Simulation summary

LaGaOTe2 [Pca21]
functional: MACE-MPA-0 (machine-learned potential)
average volume per atom: 25.3 A^3/atom

V₂CrIrN [P4/mmm]
functional: DFT-r2SCAN
average volume per atom: 11.8 A^3/atom

Ga2AlN2As [P3m1]
functional: DFT-HSE06
average volume per atom: 14.3 A^3/atom

FeAl₂O₄ spinel
functional: DFT (LDA)
average volume per atom: 9.3 A^3/atom
measured: volume 9.69 Å³/atom (diffraction)

SrYPb₄ [I4̄m2]
functional: DFT-HSE06
average volume per atom: 33.4 A^3/atom

Ca₂PtSi₃ [Fmmm]
functional: DFT-r2SCAN
average volume per atom: 20.8 A^3/atom

TiCu5 [F-43m]
functional: DFT-r2SCAN
average volume per atom: 12.5 A^3/atom

BeZnS2 [I-42d]
functional: DFT-r2SCAN
average volume per atom: 16.8 A^3/atom

C₁₂H₂₂IPSi [P2₁]
functional: r²SCAN+rVV10
average volume per atom: 10.2 A^3/atom

Na₂GeMoN₄ [I4̄]
functional: SOGGA
average volume per atom: 14.1 A^3/atom

Ta₃Ru₅B₂ [P4/mbm]
functional: DFT-r2SCAN
average volume per atom: 13.2 A^3/atom

CsSb₂Cl₇ [Pnma]
functional: DFT-r2SCAN
average volume per atom: 33.9 A^3/atom

L12 Ni₃Ge [Pm3̄m]
functional: DFT-r2SCAN
average volume per atom: 11.0 A^3/atom

Mn₂FePb [P4/mmm]
functional: MACE-MPA-0 (machine-learned potential)
remark: doubtful: it relaxed to a cell whose proportions differ from the given one's by over 8%
average volume per atom: 15.7 A^3/atom

LaMnCoGe₂ [I4̄m2]
functional: DFT-r2SCAN
average volume per atom: 18.4 A^3/atom

Be₂Ge₂P₃Sb [C2]
functional: PET-OMat-S (machine-learned potential)
average volume per atom: 19.6 A^3/atom